Within DFT-r2SCAN, PbAl2S4 in Cccm is found to have a volume of 23.4 Å³/atom. Within DFT-r2SCAN, SmTiO3Cl in C2/m is found to have a volume of 15.6 Å³/atom. Experiment gives it a volume of 15.44 Å³/atom (diffraction). Within DFT-r2SCAN, SrCe4O9 in I-4 is found to have a volume of 14.8 Å³/atom. LuCrF6 in R-3 was studied in r2SCAN+U, where its volume equals 10.4 Å³/atom. Within PET-OMat-S (machine-learned potential), hcp Co is found to have a volume of 10.8 Å³/atom. When Co (P63/mmc) is measured, the volume is 11.08 Å³/atom (diffraction). Li2OsSi in R-3m was studied in DFT-r2SCAN, where its volume equals 13.9 Å³/atom. Sc2O3 in R-3c (uniaxial [1-100] strain of -3%) was studied in DFT-r2SCAN, where its volume equals 11.6 Å³/atom. When unstrained Sc2O3 (Ia-3) is measured, the volume is 11.92 Å³/atom (diffraction). Within PET-OMat-S (machine-learned potential), wurtzite GaN in P63mc (+0.8% biaxial strain in the (11-20) plane) is found to have a volume of 11.9 Å³/atom. As measured, unstrained GaN (P63mc) has a volume of 11.52 Å³/atom (diffraction). cubic SrF2 in Fm-3m (at 12 GPa) was studied in DFT-PBE, where its volume equals 14.7 Å³/atom. When SrF2 (Fm-3m) at ambient pressure is measured, the volume is 16.26 Å³/atom (diffraction). RbVBr3 in P6_3/mmc was studied in r2SCAN+U, where its volume equals 30.9 Å³/atom. Experimentally, it has a volume of 29.85 Å³/atom (diffraction). defect chalcopyrite HgAl2Te4 was studied in PET-OMAD-S (machine-learned potential), where its volume equals 31.6 Å³/atom. Within optB86b-vdW, PtAuTe3 in R3m (ISPIN = 1) is found to have a volume of 26.6 Å³/atom. stannite Cu2MnSnS4 in I-42m was studied in r2SCAN+rVV10, where its volume equals 20.1 Å³/atom. Within DFT-PBEsol, rock-salt MgSe in Fm-3m is found to have a volume of 20.2 Å³/atom. Within DFT-PBEsol, K4Au6S5 in P-62c is found to have a volume of 25.9 Å³/atom. When it is measured, the volume is 26.39 Å³/atom (diffraction). Li2CdSiS4 in Pmn21 was studied in DFT-r2SCAN, where its volume equals 20.7 Å³/atom. RaPdHg in P-62m was studied in DFT-r2SCAN, where its volume equals 28.6 Å³/atom. Within DFT-r2SCAN, MgGa3Ge in P4/nmm is found to have a volume of 18.9 Å³/atom. Within DFT-PBE, Cr4CN3 in P-6m2 is found to have a volume of 8.1 Å³/atom. B3N2P in Imm2 was studied in DFT-PBEsol, where its volume equals 7.6 Å³/atom. Sr2RhH2 in I4/mmm was studied in DFT-PBEsol, where its volume equals 19.9 Å³/atom. TlScO2 in Pmmn was studied in DFT-r2SCAN, where its volume equals 16.0 Å³/atom. Within DFT-r2SCAN, RbAu in Pm-3m is found to have a volume of 34.4 Å³/atom. As measured, it has a volume of 34.64 Å³/atom (diffraction). Within DFT-PBEsol, antifluorite Na2Te (at 3 GPa) is found to have a volume of 28.2 Å³/atom. In experiments on Na2Te (Fm-3m) at ambient pressure, the volume is 32.60 Å³/atom (diffraction). Within DFT-PBE, In3BP4 in P-43m is found to have a volume of 21.9 Å³/atom. Mg6Te5Se in P31m was studied in MACE-MPA-0 (machine-learned potential), where its volume equals 33.1 Å³/atom. MgCu2-type BaRh2 was studied in DFT-PBE, where its volume equals 20.8 Å³/atom. SrMgN2 in P63/mmc was studied in DFT-r2SCAN, where its volume equals 13.7 Å³/atom. In3AlSb3P in Pmm2 was studied in DFT-PBE, where its volume equals 31.9 Å³/atom. Within revTPSS, CrB-type CaSi in Cmcm is found to have a volume of 23.5 Å³/atom. In experiments on it, the volume is 24.22 Å³/atom (diffraction). Mg3ZnO4 in R-3m (at 6 GPa) was studied in PET-OMAD-S (machine-learned potential), where its volume equals 9.2 Å³/atom. Within PBE+U, CsNiVF6 in Imma is found to have a volume of 16.3 Å³/atom.